Calculated properties

Sc3Mn2RhGe3 [Amm2] by r2SCAN (remark: metallic, and in good metals electrons carry most of the heat) → bulk over shear modulus 1.56, longitudinal sound speed 5.70 km/s, transverse sound speed 3.35 km/s, mean sound speed 3.72 km/s, Debye temperature 430 K, minimum lattice thermal conductivity 1.0 W/(m K)
PrB4 [P4/mbm] by r2SCAN (remark: metallic, and in good metals electrons carry most of the heat) → bulk over shear modulus 1.11, longitudinal sound speed 8.38 km/s, transverse sound speed 5.36 km/s, mean sound speed 5.89 km/s, Debye temperature 789 K, minimum lattice thermal conductivity 2.2 W/(m K)
LaScPd6 [P4/mmm] by r2SCAN (remark: metallic, and in good metals electrons carry most of the heat) → bulk over shear modulus 2.56, longitudinal sound speed 4.54 km/s, transverse sound speed 2.30 km/s, mean sound speed 2.58 km/s, Debye temperature 298 K, minimum lattice thermal conductivity 0.77 W/(m K)
Zn2MnNbO6 [P1] by r2SCAN+U → bulk over shear modulus 2.25, longitudinal sound speed 6.78 km/s, transverse sound speed 3.58 km/s, mean sound speed 4.00 km/s, Debye temperature 540 K, minimum lattice thermal conductivity 1.6 W/(m K)
normal spinel MgAl2O4 by r2SCAN → bulk over shear modulus 1.88, longitudinal sound speed 9.79 km/s, transverse sound speed 5.47 km/s, mean sound speed 6.08 km/s, Debye temperature 857 K, minimum lattice thermal conductivity 2.6 W/(m K); vs experiment: longitudinal speed of sound 9730 m/s (spinel, polycrystal), transverse speed of sound 5.5 km/s (300 K, isotropic average from single-crystal moduli), Debye temperature 887 K (spinel, from elastic constants)
WSb3(PO4)6 [R3] by r2SCAN+U → bulk over shear modulus 2.13, longitudinal sound speed 4.92 km/s, transverse sound speed 2.64 km/s, mean sound speed 2.95 km/s, Debye temperature 363 K, minimum lattice thermal conductivity 0.97 W/(m K)
LaPtAgSn2 [P4/nmm] by r2SCAN (remark: metallic, and in good metals electrons carry most of the heat) → bulk over shear modulus 2.91, longitudinal sound speed 3.80 km/s, transverse sound speed 1.85 km/s, mean sound speed 2.07 km/s, Debye temperature 215 K, minimum lattice thermal conductivity 0.51 W/(m K)
Cu3ZrSe4 [P-43m] by r2SCAN (remark: metallic, and in good metals electrons carry most of the heat) → bulk over shear modulus 2.01, longitudinal sound speed 3.19 km/s, transverse sound speed 1.74 km/s, mean sound speed 1.94 km/s, Debye temperature 203 K, minimum lattice thermal conductivity 0.46 W/(m K)
V3Fe4 [R-3] by r2SCAN (remark: metallic, and in good metals electrons carry most of the heat) → bulk over shear modulus 1.31, longitudinal sound speed 6.03 km/s, transverse sound speed 3.71 km/s, mean sound speed 4.09 km/s, Debye temperature 525 K, minimum lattice thermal conductivity 1.4 W/(m K)
MgPt2Al2 [Pmmn] by r2SCAN (remark: metallic, and in good metals electrons carry most of the heat) → bulk over shear modulus 3.66, longitudinal sound speed 4.37 km/s, transverse sound speed 1.96 km/s, mean sound speed 2.21 km/s, Debye temperature 258 K, minimum lattice thermal conductivity 0.71 W/(m K)
SrHBr [P4/nmm] by r2SCAN → bulk over shear modulus 1.64, longitudinal sound speed 3.92 km/s, transverse sound speed 2.27 km/s, mean sound speed 2.52 km/s, Debye temperature 269 K, minimum lattice thermal conductivity 0.60 W/(m K)
Ag2PSe4 [Cmcm] by r2SCAN (remark: metallic, and in good metals electrons carry most of the heat) → bulk over shear modulus 3.52, longitudinal sound speed 2.93 km/s, transverse sound speed 1.33 km/s, mean sound speed 1.50 km/s, Debye temperature 154 K, minimum lattice thermal conductivity 0.37 W/(m K)
Li2C5O5·2H2O [C2/c] by r2SCAN+rVV10 → bulk over shear modulus 3.12, longitudinal sound speed 5.03 km/s, transverse sound speed 2.38 km/s, mean sound speed 2.68 km/s, Debye temperature 376 K, minimum lattice thermal conductivity 1.2 W/(m K)
LaNiAs2 [Cmcm] by r2SCAN (remark: metallic, and in good metals electrons carry most of the heat) → bulk over shear modulus 2.51, longitudinal sound speed 4.55 km/s, transverse sound speed 2.32 km/s, mean sound speed 2.60 km/s, Debye temperature 286 K, minimum lattice thermal conductivity 0.70 W/(m K)
Cr2Rh9Cu [P4/mmm] by r2SCAN (remark: metallic, and in good metals electrons carry most of the heat) → bulk over shear modulus 1.81, longitudinal sound speed 6.08 km/s, transverse sound speed 3.43 km/s, mean sound speed 3.82 km/s, Debye temperature 478 K, minimum lattice thermal conductivity 1.3 W/(m K)
Cr3GeN [P-421m] by r2SCAN (remark: metallic, and in good metals electrons carry most of the heat) → bulk over shear modulus 1.94, longitudinal sound speed 5.77 km/s, transverse sound speed 3.19 km/s, mean sound speed 3.55 km/s, Debye temperature 455 K, minimum lattice thermal conductivity 1.3 W/(m K)
Rb2Sb4O11 [C2/m] by r2SCAN → bulk over shear modulus 1.94, longitudinal sound speed 5.21 km/s, transverse sound speed 2.88 km/s, mean sound speed 3.21 km/s, Debye temperature 381 K, minimum lattice thermal conductivity 0.97 W/(m K)
Co2Pd2Pt5 [P-1] by r2SCAN (remark: metallic, and in good metals electrons carry most of the heat) → bulk over shear modulus 2.78, longitudinal sound speed 4.38 km/s, transverse sound speed 2.16 km/s, mean sound speed 2.43 km/s, Debye temperature 296 K, minimum lattice thermal conductivity 0.82 W/(m K)
Ti2Ni9As [P4/mmm] by r2SCAN (remark: metallic, and in good metals electrons carry most of the heat) → bulk over shear modulus 2.15, longitudinal sound speed 6.31 km/s, transverse sound speed 3.38 km/s, mean sound speed 3.77 km/s, Debye temperature 500 K, minimum lattice thermal conductivity 1.4 W/(m K)
Zn2FeIrO6 [P21/c] by r2SCAN+U → bulk over shear modulus 2.52, longitudinal sound speed 6.31 km/s, transverse sound speed 3.22 km/s, mean sound speed 3.61 km/s, Debye temperature 496 K, minimum lattice thermal conductivity 1.5 W/(m K)
T2-phase Ta5GeB2 by r2SCAN (remark: metallic, and in good metals electrons carry most of the heat) → bulk over shear modulus 1.49, longitudinal sound speed 5.68 km/s, transverse sound speed 3.38 km/s, mean sound speed 3.74 km/s, Debye temperature 461 K, minimum lattice thermal conductivity 1.2 W/(m K); vs experiment: Debye temperature 348 K (calorimetric, low-temperature heat capacity)
Ba3CaPdO6 [R-3c] by r2SCAN → bulk over shear modulus 1.95, longitudinal sound speed 5.30 km/s, transverse sound speed 2.92 km/s, mean sound speed 3.25 km/s, Debye temperature 384 K, minimum lattice thermal conductivity 0.97 W/(m K)
SrAg2GeSe2S2 [C2] by r2SCAN → bulk over shear modulus 2.71, longitudinal sound speed 3.55 km/s, transverse sound speed 1.76 km/s, mean sound speed 1.98 km/s, Debye temperature 204 K, minimum lattice thermal conductivity 0.47 W/(m K)
Y2CoPt3Si4 [P-4m2] by r2SCAN (remark: metallic, and in good metals electrons carry most of the heat) → bulk over shear modulus 2.51, longitudinal sound speed 5.12 km/s, transverse sound speed 2.61 km/s, mean sound speed 2.92 km/s, Debye temperature 341 K, minimum lattice thermal conductivity 0.88 W/(m K)